Simulation summary

Crystal; Symmetry; Case; Theory; Remark; Result; observed
CaV2O2F8; C2/m; holes; r2SCAN + spin-orbit coupling; -; "Seebeck coefficient at 900 K (doping 1e+18 per cm³) 864 μV/K; Seebeck coefficient at 900 K (doping 1e+19 per cm³) 666 μV/K; Seebeck coefficient at 900 K (doping 1e+20 per cm³) 468 μV/K; Seebeck coefficient at 900 K (doping 1e+21 per cm³) 270 μV/K"; -
Ba1 Rh5 Sb3; Cmcm, No. 63; -; r²SCAN; -; formation energy -0.6 eV/atom; -
Ge1 Si1; Pmma, No. 51; -; r²SCAN; -; "strongest infrared line 331 cm-1; strongest infrared line's intensity 0.52 km/mol; total infrared intensity 1.19 km/mol; highest polar longitudinal frequency 371 cm-1"; -
C13HF9N2; P-1; -; r2SCAN+rVV10; -; formation energy -0.6 eV/atom; -
AcBiOS2; P4/nmm; -; HSE06; -; theoretical band gap 1.3 eV; -
a-Sn₀.₅Zn₀.₃₄Al₀.₁₆Ox; -; -; r2SCAN+rVV10; a learned potential made the glass; "Cahill-Pohl minimum thermal conductivity at 300 K 1.0 W/(m K); Cahill-Pohl minimum thermal conductivity at high temperature 1.2 W/(m K); longitudinal speed of sound 5.34 km/s; transverse speed of sound 2.78 km/s"; -
Ca3 Co2 O14 Si4; Cm, No. 8; -; r2SCAN+U; -; magnetic moment 0.0 μB/atom; -
(0001) La3 O6 Sc1 surface; R3̄, No. 148; -; r²SCAN; perhaps lowered by a distortion; surface energy 1.0 J/m2; -
Li1 Ni1 O2; Pmmn, No. 59; -; HSE06, on the structure from r2SCAN+U; -; electronic permittivity 5.79; -
anti-NiAs-type NbN; -; -; r²SCAN; -; redness a* less yellowness b* 5.9; -
diamond cubic Si; -; Bi-Te pair (Bi_Si–Te_Si); HSE06; shallow levels aren't counted; "highest stable charge 3 e; lowest stable charge 0 e"; -
SnSb2Te4; R-3m; -1.2% biaxial strain in the (0001) plane; r2SCAN+rVV10; -; lowest optical phonon at the zone centre (negative if imaginary) 33.71 cm⁻¹; -
CaFeOSe; Cmc21; -; r²SCAN; -; "spontaneous polarisation 18.3 μC/cm²; switching barrier upper bound 35.6 meV/atom; polar well depth upper bound 35.6 meV/atom; ideal switching field upper bound 28.2 MV/cm; non-polar reference's energy above the crystal 35.6 meV/atom"; -
Cs1 P3 Zn4; P4/mmm, No. 123; -; LC-ωPBE; -; "theoretical widest gap near the Fermi level 5.164 eV; theoretical gap between filled and empty levels 5.164 eV"; -
In5 Mg4 Zn2; P2/m, No. 10; -; r²SCAN; -; "reflectance (450 nm) 81 %; reflectance (550 nm) 85 %; reflectance (633 nm) 87 %; reflectance (650 nm) 88 %"; -
Rh2 Ta3 V3; Pmm2, No. 25; -; r²SCAN; -; "reflectance (450 nm) 62 %; reflectance (550 nm) 70 %; reflectance (633 nm) 68 %; reflectance (650 nm) 68 %"; -
K2NiF4-type Sr₂ZrO₄; -; -; HSE06; -; "theoretical least direct gap 4.95 eV; theoretical band gap with spin-orbit coupling 4.73 eV"; -
Bi14 Mo5 O36; C2, No. 5; vacant Bi site (Va_Bi), 4c lattice site at (0.24, 0.0, 0.81) in reduced coordinates; HSE06; -; "transition level above valence band (+1/-3) 1.63 eV; transition level below conduction band (+1/-3) 2.00 eV"; -
O4 Sn1 V1; Cmmm, No. 65; -; r2SCAN+U; -; bulk modulus 234 GPa; -
Cs2Ce2PaS6; C2/m; -; r2SCAN+rVV10; -; "mean Bader charge (Cs) 0.82 e; mean Bader charge (Ce) 1.88 e; mean Bader charge (Pa) 2.25 e; mean Bader charge (S) -1.27 e"; -
Mn3Sn; Pm-3n; -; PBEsol; not the ground state; "density of states within about 0.2 eV of the Fermi level 1.542 states/eV per atom; spin polarisation near the Fermi level 58.76 %; largest spin moment on one atom 1.531 μB"; Mn3Sn (hexagonal, AB-stacked breathing kagome, P63/mmc): ordered moment 3 μB (for Mn, neutron diffraction)
anhydrite (CaSO₄); Cmcm, No. 63; Y on the Ca site (Y_Ca); HSE06; -; "transition level above valence band (+1/-1) 5.48 eV; transition level below conduction band (+1/-1) 2.61 eV; transition level above valence band (-1/-3) 6.28 eV; transition level below conduction band (-1/-3) 1.81 eV"; -
Ac1 Na1 Se4 Si1; P2₁/m, No. 11; -; r2SCAN+rVV10; -; "energy above hull 0.0 meV/atom; cohesive energy 4.36 eV/atom; density 5.10 g/cm³; formation energy with spin-orbit coupling -1.415 eV/atom"; -
Ca7 Pb1 S2 Se6; P4/mmm, No. 123; -; r2SCAN+rVV10; -; "binding energy of a hydrogen-like donor 35.1 meV; orbital radius of a hydrogen-like donor 12.7 Å; static permittivity that screens a point charge 16.0"; -